Computed values

At the DFT-r2SCAN level, the 119Sn Mössbauer spectrum of Er3Cu4Sn4 (C2/m) shows an average isomer shift relative to CaSnO<sub>3</sub> or SnO<sub>2</sub> of 1.67 mm/s. At the DFT-r2SCAN level, MgNi<sub>2</sub>Zn (#139) shows a DOS at the Fermi level of 0.27 per eV per atom. At the r2SCAN+U level, Rb2AlNp3O12 (C2/m) shows a ΔH<sub>f</sub> of -2.76 eV/atom. According to GAM, Zr<sub>2</sub>Ga (#194) (remark: doubtful: it includes the strain energy of another functional's geometry) has a ΔH<sub>f</sub> of -0.50 eV/atom. In the lab, Zr2Ga (I4/mcm) shows a formation enthalpy of -160.2 kJ/mol (powder, high-temperature direct synthesis calorimetry). At the DFT-r2SCAN level, AgPdF<sub>5</sub> (#71) shows a mean net atomic charge of Ag from Bader analysis of 1.18 e, a mean net atomic charge of Pd from Bader analysis of 1.77 e and a mean net atomic charge of F from Bader analysis of -0.59 e. According to DFT-PBEsol, MgSi<sub>7</sub>C<sub>7</sub> (#156) has an atomic volume of 10.8 A^3/atom. At the DFT-PBEsol level, TiFe<sub>2</sub>Zn (#123) (cell parameters taken from TiFe<sub>2</sub>Cd) (remark: doubtful) shows an electronic density of states near the Fermi level (within about 0.2 eV) of 1.269 states/eV per atom, a Fermi velocity averaged over the Fermi surface of 1.572 10⁵ m/s, a spin polarisation near the Fermi level of -60.27 %, a G<sub>Hill</sub> of 31.48 GPa, a VRH Young's modulus of 79.78 GPa and a stiffness matrix element C11 of 103.2 GPa. At the r2SCAN+U shifted to the HSE06 gap level, NaFe<sub>2</sub>Mo<sub>2</sub>O<sub>8</sub>(OH)·H<sub>2</sub>O (#8) shows a theoretical E<sub>onset</sub> − E<sub>g</sub> of 0.15 eV, an E<sub>onset</sub> (direct absorption, α = 10/μm) of 4.15 eV, a 589 nm absorption coefficient due to k-conserving transitions of 0.00 per μm and a photovoltaic efficiency limit of a 0.5 μm film from direct optical transitions of 4.9 %. At the DFT-r2SCAN level, CaGaAl<sub>2</sub> (#62) shows an ε″ (interband, 0.5 eV) of 27, an ε″ (interband, 0.75 eV) of 19, an ε″ (interband, 1 eV) of 34, an ε″ (interband, 1.25 eV) of 22, an ε″ (interband, 1.5 eV) of 23 and an ε″ (interband, 2 eV) of 24. According to DFT-PBEsol, Lu<sub>2</sub>O<sub>3</sub> (#148) has a lowest optical phonon frequency at Γ (imaginary shown as negative) of 98.76 cm^-1, an average κ<sub>L</sub> at 300 K of 10.02 W m⁻¹ K⁻¹, a lattice thermal conductivity perpendicular to the c axis at 300 K of 11.59 W m⁻¹ K⁻¹, a lattice contribution to the c-axis thermal conductivity at 300 K of 6.879 W m⁻¹ K⁻¹ and a direction-averaged lattice contribution to the thermal conductivity at 300 K with every element isotopically pure of 10.02 W m⁻¹ K⁻¹. In experiments on Lu2O3 (Ia-3), the thermal conductivity is 12.2 W/(m K) (undoped) and the thermal conductivity is 12.5 W/(m K) (295 K). In experiments on Lu2O3 (bixbyite, Ia-3), the thermal conductivity is 12.6 W/(m K). At the DFT-r2SCAN level, YRhSi (Pnma) shows a frequency-pressure slope of the highest phonon mode of 3.4 cm-1/GPa, a mode Grüneisen parameter of the highest-frequency phonon of 1.32, a minimum mode Grüneisen parameter for frequencies at or above 50 cm-1 of 1.0 and a K<sub>0</sub> of 130 GPa. At the DFT-r2SCAN level, a Ba<sub>4</sub>Ir<sub>3</sub>O<sub>10</sub>(100) slab (#14) (O termination above Ba and IrO) shows a work function φ of 2.50 eV. At the DFT-r2SCAN level, BaPdAl4 (Pmma) shows a bulk modulus of 56 GPa. At the DFT-HSE06 level, an Ir<sub>4</sub>Zn<sub>5</sub>(110) slab (#139) (film 11.2 angstroms in thickness) shows a theoretical bandgap of 0.00 eV. According to r2SCAN+U, NiIrO<sub>4</sub> (#65) has an ε<sub>1</sub> at 633 nm of 5.5 and an imaginary part of the dielectric function at 633 nm of 13. According to DFT-PBEsol, PtIrSi (#216) (remark: without LO-TO splitting) has a maximum zone-center phonon frequency (no LO-TO splitting) of 370 cm^-1. According to r2SCAN+rVV10 with HSE06 band edges, Se on Bi's site in skippenite (Bi2TeSe2) (R-3m) has a 0–0 transition energy for hole capture starting from charge state 0 of 0.63 eV, a reorganisation energy λ for hole capture by a centre of charge 0 of 0.48 eV, a mean phonon energy of the q → q + 1 hole-capture transition with q = 0 of 10 meV, a Huang–Rhys factor (lower bound) for hole capture in the 0 charge state of 47.1 and a classical barrier ΔE<sub>b</sub> for non-radiative hole capture in the 0 charge state of 0.01 eV. At the DFT-HSE06 level, CsBF<sub>4</sub> (#62) shows a theoretical bandgap of 10.23 eV. At the DFT-r2SCAN level, Sr<sub>3</sub>Ga<sub>2</sub>Si<sub>4</sub> (#12) shows an ε″ (interband, 3 eV) of 23 and an ε″ (interband, 5 eV) of 6.9. At the DFT-r2SCAN level, Ba2Pd6AgSb (C2/m) shows a bare plasma frequency ω<sub>pl</sub> of 2.55 eV, a root mean square (RMS) electron velocity on the Fermi surface of 3.99 ×10⁵ m/s, a ρ<sub>0</sub> × λ of 32.0 ×10⁻¹⁶ Ω m², an ω<sub>p</sub>,min of 1.88 eV, an ω<sub>p</sub>,max of 2.88 eV and a figure of merit ρλ along the optimal transport axis of 26.7 ×10⁻¹⁶ Ω m². According to r2SCAN+rVV10, NaAgPbBr<sub>4</sub> (#74) has a u<sub>rms</sub>(Na) along a at 298 K of 0.202 Å, a root mean square displacement (RMSD) of Na along the crystallographic b axis at 298 K of 0.214 Å, a u<sub>rms</sub> of Na along c at 298 K of 0.218 Å, a u<sub>rms</sub>(Ag) along a at 298 K of 0.255 Å, a root mean square displacement (RMSD) of Ag along the crystallographic b axis at 298 K of 0.187 Å and a u<sub>rms</sub> of Ag along c at 298 K of 0.247 Å. At the r2SCAN+rVV10 level, the 237Np Mössbauer spectrum of NpH3F9 (Cc) shows a Np isomer shift δ (vs. NpAl<sub>2</sub>) of -66 mm/s. At the r2SCAN+rVV10 shifted to the HSE06 gap level, C24H38N8O8 (P-1) shows a static refractive index n(0) of 1.67, a high-frequency dielectric constant ε<sub>∞</sub> of 2.78, a refractive index at 589 nm of 1.70, a long-wavelength refractive-index anisotropy of 0.180, a birefringence (λ = 589 nm) of 0.198 and a ν<sub>d</sub> of 29. According to DFT-r2SCAN, BaCa<sub>2</sub>O<sub>3</sub> (#139) has a ΔH<sub>f</sub> of -2.91 eV/atom. At the r2SCAN+U shifted to the HSE06 gap level, inverse spinel NiGa<sub>2</sub>O<sub>4</sub> (#74) shows a static refractive index n(0) of 1.94, a high-frequency dielectric constant ε<sub>∞</sub> of 3.74, a refractive index at 589 nm of 1.97, a long-wavelength refractive-index anisotropy of 0.013, a birefringence (λ = 589 nm) of 0.014 and a ν<sub>d</sub> of 37. According to DFT-r2SCAN, AgGa<sub>4</sub>Sn (#12) has a DOS at the Fermi level (SOC included) of 0.35 per eV per atom. At the WC level, LaLu2Co2B2O3 (I4/mmm) (on the lattice of LaY2Co2B2O3) shows an electronic density of states near the Fermi level (within about 0.2 eV) of 0.290 states/eV per atom. According to HSE06+SOC, MgHg<sub>4</sub>Se<sub>5</sub> (#119) has an intrinsic Seebeck coefficient along the a axis at 300 K of -450 uV/K, an intrinsic Seebeck coefficient along the a axis at 600 K of -221 uV/K, an intrinsic Seebeck coefficient along the a axis at 900 K of -152 uV/K, a Seebeck coefficient S<sub>c</sub> of the undoped material at 300 K of -481 uV/K, a Seebeck coefficient S<sub>c</sub> of the undoped material at 600 K of -270 uV/K and a Seebeck coefficient S<sub>c</sub> of the undoped material at 900 K of -207 uV/K. At the r2SCAN+U+rVV10 level, CsCrVCl<sub>6</sub> (#149) shows an atomic volume of 29.4 A^3/atom. According to DFT-r2SCAN, Zr<sub>5</sub>Fe<sub>4</sub>Cu (#123) has a D<sub>calc</sub> of 7.36 g/cm³. According to r2SCAN shifted to the HSE06 gap, Na<sub>3</sub>Ca<sub>2</sub>TaO<sub>6</sub> (#12) has a static refractive index n(0) of 1.81, a high-frequency dielectric constant ε<sub>∞</sub> of 3.26, a refractive index at 589 nm of 1.84, a long-wavelength refractive-index anisotropy of 0.052, a birefringence (λ = 589 nm) of 0.055 and a ν<sub>d</sub> of 39. According to DFT-r2SCAN, MoSi2-type Cr<sub>2</sub>Al ((110)-plane biaxial strain: -0.8%) has an atomic volume of 12.2 A^3/atom.